Calculated properties

* monoclinic Ba<sub>2</sub>CoSi<sub>2</sub>O<sub>7</sub>, N<sub>O</sub> defect (site 2 of 4), substituted fraction x = 1/28: HISS calculated largest energy gap near the Fermi level 3.471 eV, calculated HOMO-LUMO gap 3.471 eV, net magnetic moment of the simulation cell (spin only) 13 μB, largest single-site spin moment (m<sub>max</sub>) 2.744 μB
* K<sub>3</sub>ScCl<sub>6</sub> in R-3, Ti<sub>Sc</sub> defect, substituted fraction x = 1/4: GW (G0W0 from r2SCAN) (remark: doubtful) calculated largest energy gap near the Fermi level 3.383 eV
* ordered In<sub>0.125</sub>Al<sub>0.875</sub>P<sub>0.5</sub>As<sub>0.5</sub> in Pm: HSE calculated largest energy gap near the Fermi level 2.343 eV, calculated HOMO-LUMO gap 2.343 eV
* CaWO<sub>4</sub> in C2/c, Mn<sub>W</sub> defect, substituted fraction x = 1/4: r²SCAN calculated largest energy gap near the Fermi level 1.196 eV, calculated HOMO-LUMO gap 0.465 eV
* LiNbO3-type ZnSnO<sub>3</sub>, Ta<sub>Zn</sub> defect, substituted fraction x = 1/8: LDA calculated largest energy gap near the Fermi level 0.799 eV, calculated HOMO-LUMO gap 0.000 eV; vs experimental value: undoped ZnSnO3 (R3c): band gap 3.4 eV
* NbTeBr<sub>3</sub> in P2/c, neutral V<sub>Br</sub> defect (site 1 of 3), 40-atom supercell: r²SCAN calculated largest energy gap near the Fermi level 0.391 eV, calculated HOMO-LUMO gap 0.391 eV
* PtS in P42/mmc: DD-RSH-CAM calculated largest energy gap near the Fermi level 1.695 eV, calculated HOMO-LUMO gap 1.695 eV; vs experimental value: optical gap 1.4 eV (at an unstated temperature, by diffuse reflectance)
* CaCr<sub>2</sub>Se<sub>4</sub> in P2/m: TASK calculated largest energy gap near the Fermi level 0.507 eV, calculated HOMO-LUMO gap 0.507 eV
* W3MoSe5Te3 in P1, S substituting for Te (next to 3 W), 1 in 12: HSE03+SOC calculated largest energy gap near the Fermi level 1.091 eV, calculated HOMO-LUMO gap 1.091 eV
* wurtzite InP in P63mc, Sb substituting for P, 1 in 18: HSE calculated largest energy gap near the Fermi level 1.247 eV, calculated HOMO-LUMO gap 1.247 eV; vs experimental value: InP (P63mc): band gap 1.42 eV (nanostructure, 300 K, photoluminescence)
* YSc<sub>3</sub>In<sub>4</sub>N<sub>8</sub> in R3m, O<sub>N</sub> defect (site 2 of 8), 4.17% O substitution: SCAN+rVV10 calculated largest energy gap near the Fermi level 0.883 eV, calculated HOMO-LUMO gap 0.000 eV
* ordered In<sub>0.125</sub>Ga<sub>0.875</sub>P<sub>0.875</sub>As<sub>0.125</sub> in Cm: HSE calculated largest energy gap near the Fermi level 2.132 eV, calculated HOMO-LUMO gap 2.132 eV